Calculated properties

Task: estimate the HSE result for cubic Cs₂KTlF₆ (space group Fm-3m, #225).
Answer: theoretical smallest direct band-gap energy Eg,dir 6.08 eV

Task: estimate the PBE+D3(BJ) result for a two-dimensional structure of monoclinic ScBiSb₂Se₃Te₃ (space group Pm, #6) (1L).
Answer: cleaving energy 0.42 J m⁻²

Task: estimate the GGA-PBE result for orthorhombic HgSO₄ (space group Pmn2₁, #31).
Answer: theoretical band gap 1.44 eV
As measured, HgSO4 (Pmn21) has a band gap of 4.13 eV (298 K, UV-Vis-NIR transmittance).

Q: What does MACE-MPA-0 (machine-learned potential) give for Si substituting for Ga in InGaZnO4 (space group R3m) (1 in 4)?
A: The energy of substitution is -1.40 eV.

Task: estimate the PBE+D3(BJ) result for a two-dimensional structure of monoclinic MoReS₃Se (space group Pm, #6) (2 monolayers).
Answer: cleaving energy 0.65 J m⁻²

Q: What does HSE06@PBE give for GaAl2BN4 (space group I-42m) (+1.6% biaxial strain in the (100) plane)?
A: The theoretical min. direct gap is 4.302 eV.

Q: What does SevenNet-l3i5 (machine-learned potential) give for a neutral Si vacancy in diamond cubic Si (space group Fd-3m) (32-atom cell, from the pure elements)?
A: The defect formation enthalpy ΔHf is 2.21 eV.
Experimentally, Si (Fd-3m) has a vacancy formation energy of 4 eV (single crystal, approximate value, deduced from VH4 complex concentration, quenching of hydrogen-doped samples).

Task: estimate the r2SCAN+rVV10 result for orthorhombic BaSrSb₃ (space group Imm2, #44).
Answer: ΔEf -0.97 eV per atom

Task: estimate the r²SCAN result for CrB-type CaSi.
Answer: mean atomic volume 23.7 Å^3/atom
Experiment gives it a volume of 24.22 Å³/atom (diffraction).

Task: estimate the r²SCAN result for rhombohedral LuAgZnS₃ (space group R3m, #160).
Answer: mean atomic volume 22.3 Å^3/atom

Task: estimate the r2SCAN+rVV10 result for Al3PS3 (space group Cc).
Answer: ρ 2.31 g cm⁻³, decomposition energy (negative if stable) 25 meV/atom and cohesive energy of the solid 4.51 eV per atom

Task: estimate the r2SCAN+rVV10 result for orthorhombic Au₂IBr (space group Cmme, #67).
Answer: theoretical band gap 1.57 eV